Crystal & Space group & Case & Functional & Remark & Result & measured \\
\hline
CuBSe$_2$(101)/AlP(110) interface & - & - & r2SCAN+rVV10 with HSE06 band edges & - & VBO (CuBSe$_2$ relative to AlP) 0.943 eV; CBO (CuBSe$_2$ relative to AlP) 1.02 eV & - \\
C$_7$H$_8$O$_2$S$_2$ & P2$_1$/c & - & r2SCAN+rVV10 shifted to the HSE06 gap & - & refractive index extrapolated to infinite wavelength 1.85; optical dielectric constant 3.43; refractive index at a wavelength of 589 nm 1.91; optical birefringence (λ → ∞) 0.131; birefringence Δn at 589 nm 0.172; constringence 20 & - \\
Ba2Nb2O7 & Cmc21 & N on O's site, site 4a at 0 0.15 0.98, in the growth that favours it most & r2SCAN with HSE06 band edges & - & formation energy in the 0 charge state with the Fermi level at the valence band maximum 2.50 eV; formation energy in the -1 charge state with the Fermi level at the valence band maximum 4.41 eV & - \\
Ba$_2$FeNbO$_6$ & P$\bar{3}$m1 & - & r2SCAN+U & - & volume dependence of the magnetic moment, ∂ln m/∂ln V 0.04; bulk modulus 143 GPa & - \\
fergusonite LuNbO4 & C2/c & - & r2SCAN & - & average Bader charge of Lu 2.28 e; average Bader charge of Nb 2.81 e; average Bader charge of O -1.27 e & - \\
RbSn$_2$Br$_5$ & I4/mcm & - & PBEsol & - & calculated energy gap 2.25 eV & optical gap 3.2 eV (powder, optical spectroscopy) \\
TlPbPuBr$_6$ & P$\bar{3}$1c & - & r2SCAN+U & - & energy above the convex hull 20 meV/atom; crystal density 5.29 g/cc & - \\
Al$_{0.4}$O$_{0.6}$ glass & - & point defect $\mathrm{Ni_{Al}}$, site average & HSE06 & this method failed its lab check; a learned potential made the glass; only 3 of 6 sites gave a value & effective correlation energy U_eff at q = 0 1.17 eV & - \\
BaIr$_2$GaP & I4mm & - & r2SCAN & - & average volume of barium atoms by Bader partitioning 25.9 Å3; average volume of iridium atoms by Bader partitioning 20.8 Å3; average volume of gallium atoms by Bader partitioning 18.6 Å3; average volume of phosphorus atoms by Bader partitioning 17.7 Å3 & - \\
CaMgAgY & F$\bar{4}$3m & - & WC & doubtful: it includes the strain energy of another functional's geometry & E$_f$ -0.16 eV per atom & - \\
Sr2LaMn2O7 & I4mm & - & r2SCAN+U & metallic, and in good metals electrons carry most of the heat & K/μ 1.83; longitudinal wave velocity 6.72 km/s; shear-wave speed c$_s$ 3.78 km/s; Debye velocity 4.21 km/s; Debye temperature (Θ$_D$) 539 K; theoretical minimum κ$_L$ 1.5 W/(m·K) & - \\
LaWN$_3$ & C2/c & - & r2SCAN & - & static dielectric constant for point-charge screening 17.6 & - \\